Simulation summary

According to DFT (r2SCAN), NaZn4As3 [R-3m] has a heat of formation of -0.36 eV atom⁻¹.

According to DFT (PBE), NbZr3N4 [P4/mmm] has a heat of formation of -1.54 eV atom⁻¹.

At the r2SCAN level, GaAs:Be (30% AlAs, [Be] = 10^19.65 cm⁻³, growth temperature 850 °C, anion share 0.5) shows a log₁₀ of the hole density in cm⁻³ of 19.65, an acceptor level measured from the valence-band edge of 0.0315 eV and a supersaturation (μ − μ_sat) of -0.362 eV.

According to DD-r2SCANH with spin-orbit coupling, Cs2AgCuBr6 [I4/mmm] has a calculated bandgap of 0.39 eV.

At the DFT (PBE) level, Au (-1% equibiaxial strain in (001)) shows an ab-plane ρ × λ of 8.737 10⁻¹⁶ Ω m², a ρ_0λ along c of 8.636 10⁻¹⁶ Ω m² and an average in-plane stress (tensile positive) of -0.692 GPa.

According to DFT (PBEsol), Mo (-0.8% equibiaxial strain in (001)) has an electron-phonon resistivity at 300 K of 5.1 μΩ cm. Measurements on unstrained Mo (Im-3m) find a resistivity of 5.6 μΩ cm (293 K, wire).

At the DFT (r2SCAN) level, Mg2Si [Fm-3m] (-2.25% biaxial strain in the (001) plane, other dimensions held) shows a lowest optical-branch frequency at the BZ center (negative for an imaginary mode) of 268.1 cm^-1.

At the r2SCAN+U level, SmNiO3 [Pnma] shows a calculated density of 7.80 g/cm³ and a formation energy with respect to competing phases of -32 meV atom⁻¹.

According to rev-vdW-DF2, the (100) surface of K3PtO2 [P42/mnm] (12.5 Å film) (remark: doubtful: it includes the strain energy of another functional's geometry) has a surface energy γ of 0.57 J m-2.

According to a Pourbaix diagram (r2SCAN, with tabulated energies of ions and oxides), Ni3TeO6 [R3] (pH: 14) has a max. dissolved or volatilized atom fraction (O and H not counted, pH 14, E = 0.6 to 1.5 V) of 100 % and a volume of oxygen-bearing solid products relative to the original volume at the maximum Pourbaix decomposition energy (pH 14, 0.6 to 1.5 V) of 0.8.

According to r2SCANh, Li2ZnO2 [I-4] has a calculated minimum vertical gap between the valence and conduction bands of 3.95 eV, a calculated density of 3.86 g/cm³ and a formation energy with respect to competing phases of 46 meV atom⁻¹.

At the r2SCAN+rVV10 level, GeN [P-3m1] shows a heat of formation of 0.04 eV atom⁻¹.